[LDA] TiSnSSe3 (Cm): lowest Γ-point phonon frequency excluding acoustic modes (imaginary reported as negative) = 51.25 cm^-1
[PBEsol] Li3VO4 (Pmn21): lowest Γ-point phonon frequency excluding acoustic modes (imaginary reported as negative) = 141.4 cm^-1, ε∞ (isotropic average) = 3.248, long-wavelength refractive index n∞ averaged over polarisation directions = 1.802
[EAM (force field)] L11 PtCu (R-3m), +3% uniaxial strain along [0001]: lowest Γ-point phonon frequency excluding acoustic modes (imaginary reported as negative) = 82.51 cm^-1
[PBE] Co2 Ru1 Ta1 (P4/mmm): lowest Γ-point phonon frequency excluding acoustic modes (imaginary reported as negative) = 136.3 cm^-1
[MEAM (force field)] titanium mononitride (TiN), +2.4% [111] uniaxial strain: lowest Γ-point phonon frequency excluding acoustic modes (imaginary reported as negative) = 533.3 cm^-1
[PET-OMAD-S (machine-learned potential)] TiCuAl2 (R3m): lowest Γ-point phonon frequency excluding acoustic modes (imaginary reported as negative) = 96.95 cm^-1
[PBEsol] theta-tantalum mononitride (P-6m2), +0.75% [1-100] uniaxial strain: lowest Γ-point phonon frequency excluding acoustic modes (imaginary reported as negative) = 524.3 cm^-1
[PBEsol] hcp rhenium (P63/mmc), under biaxial strain of +2.4% in the (0001) plane: lowest Γ-point phonon frequency excluding acoustic modes (imaginary reported as negative) = 99.99 cm^-1, ab-plane electron-phonon resistivity at 300 K = 24.31 μΩ cm, phonon resistivity ρph parallel to c at T = 300 K = 16.70 μΩ cm, electron-phonon mass enhancement parameter λ = 0.934, electron mean free path at 300 K = 3.256 nm; vs experiment: unstrained Re (P63/mmc): resistivity 17.5 μΩ cm (single crystal, in the basal plane, 275 K), electron–phonon coupling constant 0.46 (by McMillan's formula, McMillan formula from Tc and Debye temperature); unstrained Re (hcp, P63/mmc): resistivity 17.63 μΩ cm (single crystal, along c, 300 K)
[PET-OMat-S (machine-learned potential)] RuCuAl2 (P4/mmm): lowest Γ-point phonon frequency excluding acoustic modes (imaginary reported as negative) = 141.0 cm^-1
[r2SCAN] N2 Nb1 Ti1 (P-3m1): lowest Γ-point phonon frequency excluding acoustic modes (imaginary reported as negative) = 127.2 cm^-1
[PET-OMAD-S (machine-learned potential)] ordered Ge0.25Si0.75 (R3m), under 1 GPa pressure: lowest Γ-point phonon frequency excluding acoustic modes (imaginary reported as negative) = 82.19 cm^-1
[PBEsol] γ-TiAl (P4/mmm), at 2 GPa: lowest Γ-point phonon frequency excluding acoustic modes (imaginary reported as negative) = 277.9 cm^-1, ab-plane electron-phonon resistivity at 300 K = 16.06 μΩ cm, phonon resistivity ρph parallel to c at T = 300 K = 29.82 μΩ cm, electron-phonon mass enhancement parameter λ = 0.432, electron mean free path at 300 K = 5.252 nm; vs experiment: TiAl (phase not stated) at ambient pressure: resistivity 48.5 μΩ cm (fused sample)
[PBE] NiSi2 (Fm-3m): lowest Γ-point phonon frequency excluding acoustic modes (imaginary reported as negative) = 300.9 cm^-1
[r2SCAN] RuCuTi2 (P4/mmm): lowest Γ-point phonon frequency excluding acoustic modes (imaginary reported as negative) = 143.3 cm^-1
[PBEsol] C1 Mo1 Si1 W1 (P3m1): lowest Γ-point phonon frequency excluding acoustic modes (imaginary reported as negative) = 169.2 cm^-1, ab-plane electron-phonon resistivity at 300 K = 26.64 μΩ cm, phonon resistivity ρph parallel to c at T = 300 K = 13.70 μΩ cm, electron-phonon mass enhancement parameter λ = 0.312, electron mean free path at 300 K = 8.006 nm
[PET-OMat-S (machine-learned potential)] Li2CuPb (F-43m): lowest Γ-point phonon frequency excluding acoustic modes (imaginary reported as negative) = 117.1 cm^-1